Simulation summary

## In2Al2AsBi3 in #115
DFT-r2SCAN results
shear modulus (Hill average): 21.55 GPa
Young's modulus (Hill average): 55.70 GPa
elastic constant C11: 76.19 GPa
elastic constant C12: 24.58 GPa
elastic constant C13: 34.08 GPa
elastic constant C33: 64.62 GPa

## CdNaP in #216
DFT-PBEsol results
shear modulus (Hill average): 29.75 GPa
Young's modulus (Hill average): 74.60 GPa
elastic constant C11: 96.39 GPa
elastic constant C12: 27.53 GPa
elastic constant C44: 26.99 GPa
Poisson's ratio (Hill average): 0.254

## CoIrRe6 in #123
MACE-MPA-0 (machine-learned potential) results
shear modulus (Hill average): 182.2 GPa
Young's modulus (Hill average): 464.7 GPa
elastic constant C11: 607.2 GPa
elastic constant C12: 192.3 GPa
elastic constant C13: 240.9 GPa
elastic constant C33: 536.8 GPa

## Pd3Ag2Sn in Cmmm
PET-OMat-S (machine-learned potential) results
shear modulus (Hill average): 41.01 GPa
Young's modulus (Hill average): 110.5 GPa
Poisson's ratio (Hill average): 0.348
longitudinal speed of sound in a polycrystal: 4.057 km/s
transverse speed of sound in a polycrystal: 1.961 km/s
elastic Debye temperature: 255.4 K

## Si4CGe3 in P3m1
SevenNet-l3i5 (machine-learned potential) results
shear modulus (Hill average): 27.67 GPa
Young's modulus (Hill average): 73.55 GPa
elastic constant C11: 91.11 GPa
elastic constant C12: 47.67 GPa
elastic constant C13: 59.29 GPa
elastic constant C33: 160.8 GPa

## AgCuCo4Ti6 in #139
MACE-MPA-0 (machine-learned potential) results
shear modulus (Hill average): 42.29 GPa
Young's modulus (Hill average): 115.0 GPa
highest zone-centre vibration of the computed cell: 325.4 cm⁻¹
Poisson's ratio (Hill average): 0.360
longitudinal speed of sound in a polycrystal: 5.345 km/s
transverse speed of sound in a polycrystal: 2.500 km/s

## TaSi5C6 in P3m1
PET-OMAD-S (machine-learned potential) results
remark: doubtful: the cell is unstable against strain in DFT
shear modulus (Hill average): 106.4 GPa
Young's modulus (Hill average): 272.9 GPa
elastic constant C11: 418.4 GPa
elastic constant C12: 102.0 GPa
elastic constant C13: 93.57 GPa
elastic constant C33: 465.5 GPa

## Y6Al2N in Fm-3m
DFT-r2SCAN results
shear modulus (Hill average): 44.69 GPa
Young's modulus (Hill average): 109.0 GPa
elastic constant C11: 112.6 GPa
elastic constant C12: 40.83 GPa
elastic constant C44: 51.76 GPa
Poisson's ratio (Hill average): 0.220

## Mo2ZrHfSi2 in #31
PET-MAD-S 1.6 (machine-learned potential) results
shear modulus (Hill average): 105.2 GPa
Young's modulus (Hill average): 258.4 GPa
Poisson's ratio (Hill average): 0.228
longitudinal speed of sound in a polycrystal: 5.895 km/s
transverse speed of sound in a polycrystal: 3.501 km/s
elastic Debye temperature: 451.6 K

## Mg2Si (magnesium silicide) in #225
PET-OMat-S (machine-learned potential) results
shear modulus (Hill average): 45.83 GPa
Young's modulus (Hill average): 110.0 GPa
elastic constant C11: 126.9 GPa
elastic constant C12: 28.30 GPa
elastic constant C44: 43.64 GPa
Poisson's ratio (Hill average): 0.200
measured: shear modulus = 47.6 GPa (Voigt average from measured stiffnesses), Young's modulus = 117.7 GPa, C11 = 121 GPa, C12 = 22 GPa, C44 = 46.4 GPa (sound velocities), Poisson's ratio = 0.18

## TiCdCl6 in #148
PET-OMat-S (machine-learned potential) results
shear modulus (Hill average): 13.07 GPa
Young's modulus (Hill average): 32.00 GPa
elastic constant C11: 32.17 GPa
elastic constant C12: 6.12 GPa
elastic constant C13: 14.36 GPa
elastic constant C33: 47.67 GPa

## Ga3FeLa in #107
PET-OMat-S (machine-learned potential) results
remark: doubtful: it relaxed to a cell whose proportions differ from the given one's by over 8%
shear modulus (Hill average): 23.55 GPa
Young's modulus (Hill average): 63.19 GPa
elastic constant C11: 110.7 GPa
elastic constant C12: 20.29 GPa
elastic constant C13: 63.91 GPa
elastic constant C33: 92.47 GPa

## CdPo (cadmium polonide) in #216
PET-MAD-S 1.6 (machine-learned potential) results
shear modulus (Hill average): 10.94 GPa
Young's modulus (Hill average): 29.88 GPa
elastic constant C11: 45.12 GPa
elastic constant C12: 32.89 GPa
elastic constant C44: 16.16 GPa
Poisson's ratio (Hill average): 0.365

## OsCr2 in #227
PET-OMat-S (machine-learned potential) results
shear modulus (Hill average): 121.2 GPa
Young's modulus (Hill average): 317.7 GPa
elastic constant C11: 428.3 GPa
elastic constant C12: 205.8 GPa
elastic constant C44: 128.3 GPa
Poisson's ratio (Hill average): 0.311

## TaNbC2 in Cm
PET-OMAD-S (machine-learned potential) results
shear modulus (Hill average): 147.5 GPa
Young's modulus (Hill average): 378.5 GPa
Poisson's ratio (Hill average): 0.283
longitudinal speed of sound in a polycrystal: 6.584 km/s
transverse speed of sound in a polycrystal: 3.620 km/s
elastic Debye temperature: 540.4 K

## NiPdCo5Fe7 in #99
EAM (force field) results
remark: doubtful: it relaxed to a cell whose proportions differ from the given one's by over 8%
shear modulus (Hill average): 59.81 GPa
Young's modulus (Hill average): 161.0 GPa
elastic constant C11: 210.5 GPa
elastic constant C12: 161.7 GPa
elastic constant C13: 160.9 GPa
elastic constant C33: 187.8 GPa

## KNaMg2Sn4O10F2 in C2/m
SevenNet-l3i5 (machine-learned potential) results
shear modulus (Hill average): 17.92 GPa
Young's modulus (Hill average): 45.88 GPa
Poisson's ratio (Hill average): 0.280
longitudinal speed of sound in a polycrystal: 3.862 km/s
transverse speed of sound in a polycrystal: 2.133 km/s
elastic Debye temperature: 277.9 K

## Ga6Se3S2 in R-3m
PET-OMat-S (machine-learned potential) results
shear modulus (Hill average): 20.92 GPa
Young's modulus (Hill average): 53.84 GPa
elastic constant C11: 82.72 GPa
elastic constant C12: 37.29 GPa
elastic constant C13: 29.78 GPa
elastic constant C33: 43.91 GPa

## Sr3As2P in #189
DFT-PBEsol results
shear modulus (Hill average): 26.84 GPa
Young's modulus (Hill average): 67.27 GPa
elastic constant C11: 79.22 GPa
elastic constant C12: 32.65 GPa
elastic constant C13: 27.41 GPa
elastic constant C33: 75.65 GPa

## Cu6MnTiSc4 in #164
PET-OMat-S (machine-learned potential) results
shear modulus (Hill average): 38.92 GPa
Young's modulus (Hill average): 102.5 GPa
elastic constant C11: 149.4 GPa
elastic constant C12: 59.19 GPa
elastic constant C13: 64.16 GPa
elastic constant C33: 163.6 GPa

## Pb5S2Se2Te in #160
PET-OMat-S (machine-learned potential) results
shear modulus (Hill average): 23.03 GPa
Young's modulus (Hill average): 59.05 GPa
elastic constant C11: 74.38 GPa
elastic constant C12: 26.08 GPa
elastic constant C13: 35.80 GPa
elastic constant C33: 62.35 GPa

## HfTiZrPd in P4mm
SevenNet-0 (machine-learned potential) results
shear modulus (Hill average): 8.35 GPa
Young's modulus (Hill average): 24.53 GPa
elastic constant C11: 140.8 GPa
elastic constant C12: 127.5 GPa
elastic constant C13: 120.5 GPa
elastic constant C33: 147.9 GPa

## IrCdNaH6 in #216
MACE-MPA-0 (machine-learned potential) results
shear modulus (Hill average): 28.86 GPa
Young's modulus (Hill average): 75.19 GPa
elastic constant C11: 104.0 GPa
elastic constant C12: 43.29 GPa
elastic constant C44: 27.92 GPa
Poisson's ratio (Hill average): 0.303

## HfTa2Mn3 in I4/mmm, I4/mmm order with 67% unlike pairs
MACE-MPA-0 (machine-learned potential) results
shear modulus (Hill average): 107.0 GPa
Young's modulus (Hill average): 275.7 GPa
highest zone-centre vibration of the computed cell: 253.6 cm⁻¹
energy relative to the P4/mmm order: 4.234 meV/atom
Poisson's ratio (Hill average): 0.289
longitudinal speed of sound in a polycrystal: 5.213 km/s